Computed values

Ba3ThF10 in Cmcm was studied in HSE, where its computed band gap equals 8.79 eV. Y₃Au₂Al₄ in No. 12 was studied in r²SCAN, where its ΔE_f equals -0.75 eV per atom. catamarcaite Cu₆GeWS₈ was studied in r²SCAN, where its most intense Raman peak equals 336 cm^-1, its area % of the strongest Raman peak equals 43, its Raman efficiency (strongest line) equals 7100 ×10⁻⁹ per cm per sr, its combined scattering efficiency of all Raman-active modes equals 17000 ×10⁻⁹ per cm per sr and its average electronic contribution to the dielectric constant equals 7.17. Ca₂CoGa₄Ge₂ in No. 139 was studied in r²SCAN, where its bulk elastic modulus equals 71 GPa. As measured, GeP (C2/m) has a band gap of 0.9 eV. Within HSE, monoclinic GeP (geometry from r2SCAN plus rVV10 nonlocal correlation) (remark: it relaxed far from the starting structure) is found to have a computed smallest direct band-gap energy E_g,dir of 1.34 eV. Within r²SCAN, ScCoAl4 in Pmma (remark: metallic, and in good metals electrons carry most of the heat) is found to have a K/G of 1.44, a longitudinal wave speed c_L of 7.58 km/s, a shear wave velocity of 4.56 km/s, a Debye-averaged speed of sound of 5.04 km/s, a characteristic Debye temperature Θ of 597 K and a κ_L,min of 1.5 W/(m·K). Within r²SCAN, Pt₅Ga in No. 12 (remark: without LO-TO splitting) is found to have a highest Γ-point phonon frequency of 201 cm^-1. Within r²SCAN+rVV10 with HSE06 band edges, interstitial La in La3Au3Bi4 in I-43d is found to have a (3+/2+) level relative to the valence band maximum of 0.66 eV and a (3+/2+) level's depth below the conduction band minimum of 0.11 eV. Within r²SCAN+rVV10, Sn₀.₅₂Ga₀.₂₉Mg₀.₁₉O₁.₆₆₅ glass (remark: a learned potential made the glass; this method failed its lab check; its conductivities tend to be low) is found to have a vibrational thermal conductivity at 100 K in the Allen–Feldman model of 0.438 W/(m·K), a vibrational thermal conductivity at 150 K in the Allen–Feldman model of 0.597 W/(m·K), a vibrational thermal conductivity at 200 K in the Allen–Feldman model of 0.709 W/(m·K), a vibrational thermal conductivity at 250 K in the Allen–Feldman model of 0.788 W/(m·K), a vibrational thermal conductivity at 400 K in the Allen–Feldman model of 0.911 W/(m·K) and a vibrational thermal conductivity at 500 K in the Allen–Feldman model of 0.949 W/(m·K). MgSi in No. 11 was studied in r²SCAN, where its DOS at E_F equals 0.21 per eV per atom. MgGeS3 in Pnma was studied in MACE-MPA-0 (machine-learned potential) (remark: without LO-TO splitting), where its highest Γ-point phonon frequency equals 296 cm^-1. Within r²SCAN+rVV10, SiO₂(10-10) (P3₂21) on top of TaON(100) (P2₁/c) is found to have a minimum interfacial distance of 1.64 angstrom. Within r²SCAN+rVV10 and r²SCAN, Sr5N2S2 in C2/m is found to have an average longitudinal optical (LO) phonon energy of 40 meV. Within HSE, Rb5CuBiSb in R3m is found to have a ΔE_f of -0.37 eV per atom. Sc₂NiGe in No. 11 was studied in r²SCAN, where its elastic modulus c44 equals 75.1 GPa, its elastic modulus c55 equals 48.1 GPa, its elastic modulus c66 equals 84.2 GPa, its elastic modulus c15 equals 11.7 GPa, its elastic modulus c25 equals -0.6 GPa and its elastic modulus c35 equals -7.0 GPa. AgRhGeS₄ in No. 74 was studied in r²SCAN, where its average Ag vibrational frequency ω_av equals 93 cm^-1, its average Rh vibrational frequency ω_av equals 203 cm^-1, its average Ge vibrational frequency ω_av equals 173 cm^-1 and its average S vibrational frequency ω_av equals 288 cm^-1. K₂CaCdSb₂ in No. 115 (uniaxial strain ε = +2.4% along [100]) was studied in AM05, where its strain energy equals 2.335 meV per atom and its σ_uniaxial (tensile > 0) equals 0.932 GPa. Within r²SCAN+rVV10, BaYCuTe2S in Cmcm is found to have an a-axis electron effective mass of 0.27 m_e, a conduction-band effective mass along b of 0.57 m_e and a m_e* along c of 0.74 m_e. Within r²SCAN+rVV10, W(110) (Im-3m) on top of SrCN₂(01-12) (R-3m) is found to have a minimum interfacial distance of 2.12 angstrom and an interfacial dipole of 2.71 eV. Within r²SCAN, Zr2PtGa in P21/m is found to have a plasma frequency of 3.26 eV, a Fermi velocity v_F (rms) of 3.02 ×10⁵ m/s, a bulk resistivity × electron mean free path of 15.5 ×10⁻¹⁶ Ω m², a minimum unscreened plasma frequency of 2.66 eV, an ω_p,max of 3.88 eV and a ρλ product along the best axis of 12.0 ×10⁻¹⁶ Ω m². Sc₃Se in No. 63 was studied in GGA-PBEsol, where its computed band gap equals 0.00 eV. Y₆SbP₂S₃ in No. 12 was studied in r²SCAN, where its computed band gap equals 0.00 eV. Within r²SCAN, Rb2CaH4 in I4/mmm is found to have a dω/dP of the highest-frequency phonon of 82.1 cm-1/GPa, a mode Grüneisen parameter γ(ω_max) of 1.34, a minimum Grüneisen coefficient of vibrational modes with wavenumbers of at least 50 cm-1 of 0.03 and an elastic bulk modulus of 19 GPa. Ba2CaCuV2F14 in C2/c was studied in r²SCAN+U, where its principal EFG component V_zz at the V site equals -8.37 ×10²¹ V/m², its V-site field-gradient asymmetry parameter equals 0.32, its V quadrupolar coupling constant C_Q (absolute value) equals 10.5 MHz and its highest nuclear quadrupole resonance frequency of vanadium equals 2.23 MHz. Within GGA-PBEsol, Ga₇P₃As₄ in No. 160 is found to have a computed band gap of 0.81 eV. Within r²SCAN, Ir₇Sn₄B₃ in No. 176 is found to have a ⟨q_Bader⟩(Ir) of -0.58 e, a ⟨q_Bader⟩(Sn) of 0.84 e and a ⟨q_Bader⟩(B) of 0.22 e. Within r²SCAN+U, BiMg2FeO6 in R3 is found to have a m* of holes parallel to the (001) plane of 4.0 m_e and a hole effective mass along c of 3.0 m_e. LiYMgWO₆ in No. 4 was studied in HSE, where its computed band gap equals 5.15 eV. Within GGA-PBEsol, Ta₂MoOs in No. 225 (+1.5% (111) biaxial strain) is found to have a DOS near E_F (about ±0.2 eV) of 0.277 states/eV per atom, a mean carrier speed at the Fermi energy of 4.724 10⁵ m/s, a strain energy of 9.871 meV per atom and a half-trace of the in-plane stress tensor (compression negative) of 6.706 GPa. Within r²SCAN+rVV10, Ba₃AsP in No. 65 is found to have an electron band mass of 0.35 m_e. FeMoCl₆ in No. 163 was studied in HSE, where its size of the largest magnetic moment inside any iron atomic sphere equals 4.08 μB and its size of the largest magnetic moment inside any molybdenum atomic sphere equals 2.06 μB. Within r²SCAN with HSE06 band edges, oxygen-site fluorine in La₅O₂NS₄ in No. 12 (most favourable growth environment for this defect, position 4i, (x, y, z) = (0.5, 0, 0.09)) (remark: further charges may be stable) is found to have an E_f(q = +1, E_F = E_VBM) of -1.89 eV.